DFT results

Calculations on Na2BiScO4 [P2/m] with r2SCAN yield a conduction-band effective mass of 1.70 m_0. With r2SCAN+rVV10, we obtain for a film of tetragonal ZrH2(101) on β-BeO2H2(011) (remark: this method failed a lab check: work of separation) a work of separation of 0.609 J/m^2. Calculations on TiPtZn [P63/mmc] with r2SCAN yield a total magnetic moment per atom of 0.00 Bohr magnetons per atom. With r2SCAN+rVV10, we obtain for C8H4Br2O2 [C2/c] an unsigned quadrupole coupling constant (QCC) of Br of 580 MHz and a highest NQR transition frequency for Br of 290 MHz. With r2SCAN+rVV10, we obtain for Ga2Si2O7 [C2/c] a bulk modulus B of 132 GPa. Calculations on Pd2CaAs [Pnma] with r2SCAN yield a DOS at E_F of 0.40 per eV per atom. Calculations on holes in HoAuGe [P63mc] with r2SCAN+SOC (remark: The undoped crystal's own electrons and holes change the coefficient by 10 μV/K or more up to 10²⁰ per cm³ at 300 K, up to 10²⁰ at 600 K and up to 10²⁰ at 900 K, and the second set's often at heavier doping and lower temperature too. Those values, of which some even have their sign reversed, hang on the overlap, and on giving electrons and holes the same relaxation time. r2SCAN can close a real gap. In the DFT code and without spin-orbit coupling, HSE06 gives these bands no gap) yield a maximum PF/τ at 300 K of 1.8 ×10¹⁰ W/(m K² s), a maximum PF/τ at 600 K of 7.3 ×10¹⁰ W/(m K² s) and a maximum PF/τ at 900 K of 15 ×10¹⁰ W/(m K² s). Calculations on AgK2Br3 [Pnma] with r2SCAN+rVV10 yield a ⟨V_Bader⟩(K) of 21.4 Å^3, a ⟨V_Bader⟩(Ag) of 23.3 Å^3 and a ⟨V_Bader⟩(Br) of 39.1 Å^3. Calculations on W at the Ta position in Ta2Li8O9 [P-1] (2i Wyckoff site with reduced coordinates (0.24, 0.13, 0.64)) with r2SCAN with HSE06 band edges yield a number of unpaired electrons in the +1 charge state of 0.00, a number of unpaired electrons in the 0 charge state of 1 and a number of unpaired electrons in the -2 charge state of 1. With rMS-RPBEl, we obtain for Au at the Ni position in Al4Ni2Co [R-3m] (substituted fraction x = 1/8) (remark: doubtful: it includes the strain energy of another functional's geometry) a substitution energy E_sub of 0.58 eV. Calculations on Fe2V [I4/mmm] with r2SCAN yield a reflectance at 450 nm of 51 %, a reflectance at 550 nm of 51 %, a reflectance at 633 nm of 52 % and a reflectance at 650 nm of 52 %. With HSE06, we obtain for CoCaF6 [R-3] a maximum absolute site-projected moment within Co spheres of 0.92 Bohr magnetons. Calculations on CrBaNaF6 [P312] with r2SCAN+U yield a formation energy from the elements of -3.46 eV/atom. With r2SCAN, we obtain for Y at the La position next to Ge at the La position in hexagonal La2O3 (remark: Ge_La–Y_La(-1) has rearranged away from the named sites; the host may rearrange around Ge_La–Y_La(-1)) a metastable ε(1−/0) − E_v of 2.10 eV and a metastable ε(2−/1−) − E_v of 4.10 eV. With HSE06, we obtain for CdZn3S4 [P-43m] a computed band gap E_g of 2.94 eV. Measurements on Cd0.25Zn0.75S (alloy, P63mc) find a band gap of 3.2 eV (film, optical absorption). Calculations on AlRuBiLaO6 [R3] (at p = 6 GPa) with PBEsol+SOC yield an electronic density of states near the Fermi level (within about 0.2 eV) of 0.439 states/eV per atom, a highest spin moment of any atom of 0.673 Bohr magnetons and a maximum absolute local orbital moment of 0.069 Bohr magnetons.